{"formula": "orthorhombic Cu2 Ge1 S2 Te1", "sg": "Imm2", "xc": "r²SCAN", "B/G ratio": 2.15, "longitudinal sound velocity vL [km s⁻¹]": 4.70, "speed of sound (transverse waves) [km s⁻¹]": 2.52, "vm [km s⁻¹]": 2.81, "ΘD [K]": 304, "minimum phonon thermal conductivity [W m⁻¹ K⁻¹]": 0.72}
{"formula": "Ruddlesden-Popper Sr2HfO4", "sg": "I4/mmm", "xc": "r²SCAN", "largest ωLO among the polar modes [1/cm]": 735}
{"formula": "PbZn2Br6", "sg": "C2/c", "xc": "r2SCAN+rVV10", "E_form [eV/atom]": -0.99}
{"formula": "Co2AuAl3", "sg": "P4/mmm", "xc": "r²SCAN", "volume [Å3/atom]": 13.0}
{"formula": "m-Ni4B3", "case": "(001) slab, terminated by B over 2 Ni", "xc": "r²SCAN", "work function Φ [eV]": 5.43}
{"formula": "hexagonal Ga4 In7", "sg": "P-6m2", "xc": "r²SCAN", "absorption cross section per unit volume of a small sphere in water from 400 to 700 nm [μm²/μm³]": 5.1, "absorption cross section per unit volume of a small sphere in water from 700 to 1350 nm [μm²/μm³]": 1.2}
{"formula": "hexagonal ordered ZnSe0.25S0.75", "sg": "P63mc", "case": "bands: hse06, direction: fastest, kelvin: 300, field: 100, length: 50", "xc": "ensemble Monte Carlo (on r2SCAN's valleys corrected by HSE06)", "mean electron velocity over the first 50 nm of travel (E = 100 kV/cm) [10⁷ cm/s]": 2.50, "electron mobility parallel to the electric field (Monte Carlo) [cm²/Vs]": 590}
{"formula": "D022-TiGa3", "xc": "the RPA on formation and cohesion (on r2SCAN's orbitals)", "cohesive energy E_coh from ACFDT-RPA [eV/atom]": 3.58}
{"formula": "L12 CrPt3", "sg": "Pm-3m", "case": "ε_biax = -0.75% in the (001) plane", "xc": "r2SCAN+SOC", "N(E) within ~0.2 eV of EF [states/eV per atom]": 1.192, "largest local spin magnetic moment μ_spin [μ_B]": 3.189, "largest magnitude of the atomic orbital moment μL [μ_B]": 0.149, "measured": "unstrained CrPt3 (Pm-3m): ordered moment 2.22 μB (for Cr, 300 K, ordered alloy)"}
{"formula": "rhombohedral Ca2 Ga1 Pt1", "sg": "R3m", "xc": "r2SCAN+rVV10", "E_form [eV/atom]": -0.72}
{"formula": "K2SnCl6", "sg": "P21/c", "xc": "r2SCAN+rVV10", "volume [Å3/atom]": 27.0, "measured": "K2SnCl6 (P4/mnc): volume 27.61 Å³/atom (diffraction)"}
{"formula": "CaIn2S3O", "sg": "Cm", "xc": "r²SCAN", "VRH shear modulus G [GPa]": 32.67, "E_Hill [GPa]": 83.18, "isotropic Poisson ratio (VRH)": 0.273, "longitudinal wave velocity of the polycrystalline aggregate [km s⁻¹]": 4.950, "polycrystalline shear wave velocity [km s⁻¹]": 2.767}
{"formula": "NaScNp2O8", "sg": "Cmmm", "xc": "r²SCAN", "volume [Å3/atom]": 13.3}
{"formula": "Na2CrU2Se6", "sg": "C2/m", "xc": "r2SCAN+rVV10", "saturation magnetic polarisation Js [T]": 0.32, "spin polarization at the Fermi level [%]": 100}
{"formula": "monoclinic Mn1 O8 Ta2 Zn2", "sg": "C2/c", "xc": "r²SCAN", "magnetic moment per atom [μB/atom]": 0.00}
{"formula": "monoclinic Ba2 Cd2 Cu2 S5", "sg": "C2/m", "case": "300 K", "xc": "r²SCAN", "lattice thermal conductivity κL [W m⁻¹ K⁻¹]": 1.6, "lattice thermal conductivity without isotope scattering [W m⁻¹ K⁻¹]": 1.6, "lattice thermal conductivity κL for 100 nm grains [W m⁻¹ K⁻¹]": 1.2, "lattice thermal diffusivity [mm²/s]": 0.92, "volumetric specific heat at constant volume [MJ/(m³ K)]": 1.69, "heat-capacity-weighted anharmonic phonon linewidth as a percentage of frequency": 3.6}